Calculated properties

tetragonal HgLiKSe2 (space group I-4m2, No. 119) | PET-OMAD-S (machine-learned potential) | frequency of the lowest Γ-point optical mode (negative values denote imaginary frequencies): 55.11 cm⁻¹
tetragonal TaPtZnO6 (space group P42nm, No. 102) | HSE06 | calculated electronic band gap: 0.1 eV
CrSi2 (space group I4/mmm) | r2SCAN | shear modulus G: 191 GPa | Young's modulus E: 442 GPa | Poisson's ratio σ: 0.16 | ρ: 5.16 g/cc | bulk modulus (K): 214 GPa | Ranganathan–Ostoja-Starzewski anisotropy index: 0.27; vs observed: CrSi2 (P6222): shear modulus = 147 GPa, Young's modulus = 354.6 GPa, Poisson's ratio = 0.18, bulk modulus = 172 GPa (single crystal); CrSi2 (hexagonal, P6222): density = 4980 kg/m³, or 4.98 g/cm³
tetragonal TaTiFeO6 (space group P42nm, No. 102) | r2SCAN+U | calculated electronic band gap: 2.4 eV
ZnSnF6 (space group Fm-3m) | r2SCAN | net magnetic moment μ: 0.0 μB per atom
orthorhombic Ru2BiYO7 (space group Imma, No. 74) | r2SCAN shifted to the HSE06 gap | calculated absorption onset relative to the band gap: 0.15 eV | direct-transition absorption onset at α = 10 × 10⁴ cm⁻¹: 1.58 eV | direct contribution to the absorption coefficient at 589 nm: 33 per μm | theoretical maximum power conversion efficiency of a 0.5 μm thick solar cell from direct absorption: 27.5 %
CsRbMg3SiAs4 (space group P2), +4.5% shear strain between [010] and [100] | PET-OMAD-S (machine-learned potential) | strain energy Es: 4.142 meV atom⁻¹ | τ_shear: 1.089 GPa
tetragonal Pd4VTi5 (space group P4/mmm, No. 123) | r2SCAN | mean Bader charge on titanium atoms: 1.15 e | mean Bader charge on vanadium atoms: -0.65 e | mean Bader charge on palladium atoms: -1.28 e
monoclinic Np2PaK2Se6 (space group C2/m, No. 12) | HSE06 | calculated electronic band gap: 2.1 eV
orthorhombic Pt2ScSi (space group Cmcm, No. 63) | r2SCAN | Sc root mean square displacement (1D RMSD) at 0 K: 0.045 Å | Pt root mean square displacement (1D RMSD) at 0 K: 0.031 Å | Si root mean square displacement (1D RMSD) at 0 K: 0.045 Å
NH4MnPO4·H2O (space group Pmn21) | r2SCAN+U+rVV10 | upper bound on the polarization switching barrier: 228 meV atom⁻¹ | upper bound on the polar well depth: 228 meV atom⁻¹ | upper bound on the ideal switching field: 103 MV/cm | E_nonpolar − E_polar: 228 meV atom⁻¹
tetragonal CuY2La (space group P4/mmm, No. 123) | r2SCAN | V/N: 28 Å³ per atom